Within SevenNet-0 (machine-learned potential), Ba$_2$GaNbO$_6$ in No. 225 is found to have a volume of 14 Å³/atom. Within HSE06, Mg$_2$SeS in No. 115 is found to have a volume of 24 Å³/atom. Cs3Y2PaS6 in C2/m was studied in r2SCAN+rVV10, where its volume equals 29 Å³/atom. BaNi$_4$Ga$_6$ in No. 187 was studied in r²SCAN, where its volume equals 16 Å³/atom. RbGaHf$_2$O$_6$ in No. 123 was studied in r²SCAN, where its volume equals 14 Å³/atom. Within r²SCAN, SrTc$_2$F$_{11}$ in No. 140 is found to have a volume of 16 Å³/atom. Within r2SCAN+rVV10, 1T'-TaTe2 in C2/m is found to have a volume of 27 Å³/atom. Experimentally, it has a volume of 26.32 Å³/atom (diffraction). Within r²SCAN, Nb$_{14}$RuIr in No. 65 is found to have a volume of 17 Å³/atom. Within r2SCAN+D3(BJ), Hf3STe2Se3 in P1 is found to have a volume of 27 Å³/atom. Ag2AlGaO4 in P-3m1 (1 + 1 superlattice) was studied in PBEsol, where its volume equals 11 Å³/atom. ScInAl$_2$N$_4$ in No. 115 ((100) plane strained biaxially by +1.2%) was studied in rSCAN, where its volume equals 13 Å³/atom. Within r2SCAN+U+rVV10, KLiCo2Cl6 in C2/c is found to have a volume of 24 Å³/atom. LaYPd$_4$Si$_4$ in No. 123 was studied in r²SCAN, where its volume equals 18 Å³/atom. Within r²SCAN, ScTaNi2Sn2 in Pmn21, No. 31 is found to have a volume of 18 Å³/atom. BaCaN$_4$ in No. 5 ((001) plane strained biaxially by -3%) was studied in HSE06, where its volume equals 15 Å³/atom. Within revTPSS, Ti$_2$Rh in No. 139 is found to have a volume of 15 Å³/atom.